Compound & Symmetry & System & measured & Functional & Remark & Result \\
\hline
glassy iron-molybdenum-boron (77 at.% Fe, 10 at.% Mo and 13 at.% B) & - & - & - & r²SCAN & a learned potential made the glass & dens. 7.80 g/cc \\
InSb3F18 & P-3c1 & - & - & r²SCAN+rVV10 and r²SCAN & - & Froehlich coupling parameter of the electron polaron 4.26; E$_{b}$ (electron polaron) 182 meV; conduction-band polaron mass 2.1 m₀; hole–LO-phonon Fröhlich coupling α$_{h}$ 15.4; average LO phonon energy 40 meV \\
Ba1 Ru1 Y3 & P6$_{3}$/mmc, #194 & - & - & r²SCAN & - & cell volume per atom 33.9 Å^3/atom \\
C$_{5}$H$_{5}$Ag$_{2}$Cl$_{2}$NS & P2$_{1}$/c, #14 & - & volume 13.36 Å³/atom (293 K, diffraction) & r²SCAN+rVV10 & - & cell volume per atom 12.8 Å^3/atom \\
As2 Cd3 Hg1 In2 S4 & Pmn2$_{1}$, #31 & - & - & HSE06 & - & theoretical smallest direct gap 0.55 eV; theoretical E$_{g}$ (with SOC) 0.52 eV; mass per unit volume 5.45 g/cc; decomposition energy (negative if stable) 16 meV per atom \\
Mo1 Se2 Te4 W2 & P3m1, #156 & - & - & r²SCAN+rVV10 & - & mass per unit volume 8.440 g/cc; mean NN distance 2.664 Å; lattice constant a 3.462 Å; lattice parameter c 21.46 Å; ⟨d$_{NN}$⟩ (W site, 6-fold coordination) 2.713 Å \\
HfZrPt4Zn2 & P4/mmm & - & - & r²SCAN & - & enthalpy of formation -0.96 eV per atom \\
Al1 Ga1 Te2 & P4/nmm, #129 & biaxial ε$_{∥}$ = -1.5%, (001) plane & - & r²SCAN & - & strain energy per atom 4.420 meV per atom; average of the two in-plane principal stresses (tension taken as positive) -2.054 GPa \\
I1 Ir1 O6 Sr1 & P312, #149 & - & - & r²SCAN & - & I quadrupolar coupling magnitude 168 MHz; highest nuclear quadrupole resonance frequency of iodine 50.4 MHz; principal component of the electric field gradient at the oxygen site -12.6 ×10²¹ V/m²; quadrupole asymmetry parameter for oxygen 0.99; O quadrupolar coupling magnitude 7.79 MHz; highest nuclear quadrupole resonance frequency of oxygen 2.06 MHz \\
Cr8 Mn1 Se16 Zn3 & R3m, #160 & - & - & r²SCAN & - & elastic stiffness C11 129 GPa; elastic stiffness C12 54.3 GPa; elastic stiffness C13 49.0 GPa; elastic stiffness C33 134 GPa; elastic stiffness C44 31.8 GPa; elastic stiffness C14 -7.6 GPa \\
SrTc2O8 & R-3 & at 300 K & - & r²SCAN & - & median mean free path of heat carriers 7.7 nm; median phonon group velocity (heat-carrying modes) 2.3 km/s \\
Si$_{23.8}$P$_{6}$Ca$_{3.7}$O$_{66.4}$ glass & - & - & - & r²SCAN+rVV10 & a learned potential made the glass & ion-clamped dielectric constant 2.26; static permittivity ε$_{s}$ 5.00 \\
Ge1 Si1 Ti2 & Pmma, #51 & - & - & HSE06 & - & theoretical band gap 0.00 eV \\
Hf$_{2}$TlC MAX phase & - & - & - & HSE06+SOC & - & intrinsic Seebeck coefficient at 300 K with DOS scattering -14 μV/K; intrinsic Seebeck coefficient at 900 K with DOS scattering -22 μV/K \\
rhombohedral Sb2Te3 & R-3m & - & a = 4.252 Å (trigonal) & GGA-PBEsol & - & lattice constant a 4.269 Å; lattice parameter c 29.930 Å \\
Cu4 Ge1 In3 Zr4 & P$\bar{4}$3m, #215 & - & - & r²SCAN & - & mass per unit volume 7.45 g/cc; decomposition energy (negative if stable) 73 meV per atom; cohesive energy E$_{c}$ 4.47 eV per atom; DOS at the Fermi level 0.24 per eV per atom \\
Fe1 Lu1 N1 O1 & P4/mmm, #123 & - & - & HSE06 & - & lowest optical phonon frequency at Γ (imaginary shown as negative) 83.83 cm^-1 \\
Cu3 Fe1 Zr4 & P4/mmm, #123 & - & - & r²SCAN & - & enthalpy of formation -0.11 eV per atom \\
Pt5 Ru1 Sc6 & Cmmm, #65 & - & - & r²SCAN & - & intensity reflection coefficient at 450 nm 30 %; intensity reflection coefficient at 550 nm 46 %; intensity reflection coefficient at 633 nm 58 %; intensity reflection coefficient at 650 nm 59 % \\
Mg2 Nb1 O3 & C2/m, #12 & using the Mg$_{2}$VO$_{3}$ cell parameters & - & HSE06 & doubtful: a missing or small moment may come from starting with too little spin, or none & near-Fermi-level density of states (DOS, window half-width ≈ 0.4 eV) 0.142 states/eV per atom \\
Ca1 N1 Sn1 Y2 & P4/mmm, #123 & - & - & r²SCAN & metallic, and in good metals electrons carry most of the heat & electronic contribution to the thermal conductivity at 300 K (Wiedemann–Franz law) 20 W m-1 K-1; K/μ 1.33; longitudinal sound velocity 5.66 km/s; S-wave velocity V$_{S}$ 3.47 km/s; mean acoustic wave velocity 3.83 km/s; θ$_{D}$ 405 K; theoretical minimum κ$_{L}$ 0.89 W m-1 K-1 \\
21H-carborundum & - & - & SiC (3C, F-43m): pressure slope of the gap -3.4 meV/GPa (from re-analysis of measured pressure data); SiC (phase not stated): bulk modulus 224 GPa & r²SCAN & - & band gap pressure coefficient -1.7 meV/GPa; theoretical band gap volume deformation potential 0.38 eV; theoretical volume deformation potential of the minimum direct band gap 0.12 eV; inverse volume compressibility 228 GPa \\
Ni4Cu3Ga2 & P-3m1 & - & - & r²SCAN & - & real dielectric function ε$_{1}$(633 nm) -6.9; imaginary part of the relative permittivity at 633 nm 14 \\
Cu5 Zn1 & Cmmm, #65 & - & - & r²SCAN & - & Cu 3d orbital occupancy per atom 9.8; DOS-weighted average of E − E$_{F}$ over occupied Cu 3d states -3.15 eV; Zn 3d orbital occupancy per atom 10; DOS-weighted average of E − E$_{F}$ over occupied Zn 3d states -7.75 eV \\